Q: What does r2SCAN give for MgSO4 (#62)?
A: The formation energy is -2.11 eV/atom.
When it is measured, the formation enthalpy is -1290 kJ/mol (powder, 298.15 K, HCl solution calorimetry by Ko and Daut).

Task: estimate the AM05 result for FePtB2 (Amm2).
Answer: magnetic moment 0.28 μB/atom

Q: What does r2SCAN give for Ba2Mg6Ga3 (#189)?
A: The field gradient Vzz (Ba) is -1.30 ×10²¹ V/m², the field gradient's asymmetry (Ba) is 0.00, the quadrupole coupling size (Ba) is 7.40 MHz, the highest NQR line (Ba) is 3.70 MHz, the field gradient Vzz (Ga) is -2.60 ×10²¹ V/m² and the field gradient's asymmetry (Ga) is 0.13.

Q: What does r2SCAN give for V9Se8 (#1)?
A: The energy above hull is 97 meV/atom, the cohesive energy is 4.56 eV/atom and the density is 5.65 g/cm³.

Q: What does r2SCAN give for CdAs2 (I4122) (-0.75% uniaxial strain along [110])?
A: The lowest optical phonon at the zone centre (negative if imaginary) is 51.25 cm⁻¹.

Q: What does revPBE0+SOC give for Cs4Pt2S2TeSe (#8)?
A: The volume is 33.7 Å³/atom.

Q: What does r2SCAN give for Mg2AlB6 (#55)?
A: The elastic constant (C44) is 65.3 GPa, the elastic constant (C55) is 64.1 GPa and the elastic constant (C66) is 209 GPa.

Task: estimate the r2SCAN result for TiNb4V (#2).
Answer: volume 17.3 Å³/atom

Task: estimate the r2SCAN result for TaPt8 (#139) (remark: without LO-TO splitting).
Answer: highest zone-center phonon 177 cm-1

Task: estimate the r2SCAN result for CaNi5In (#166).
Answer: mean Bader basin volume (Ca) 12.2 Å³, mean Bader basin volume (Ni) 13.7 Å³ and mean Bader basin volume (In) 18.7 Å³

Task: estimate the r2SCAN result for TiFeCo6 (#123).
Answer: field gradient Vzz (Ti) -0.82 ×10²¹ V/m², field gradient's asymmetry (Ti) 0.00, quadrupole coupling size (Ti) 4.92 MHz, highest NQR line (Ti) 1.05 MHz, field gradient Vzz (Fe) 0.73 ×10²¹ V/m² and field gradient's asymmetry (Fe) 0.00

Task: estimate the r2SCAN result for LaZnIn3 (#119).
Answer: electrons per atom (filled shells, In 5s) 1.1, band centre from the Fermi level (filled shells, In 5s) -6.61 eV, electrons per atom (filled shells, In 5p) 2.4 and band centre from the Fermi level (filled shells, In 5p) -3.30 eV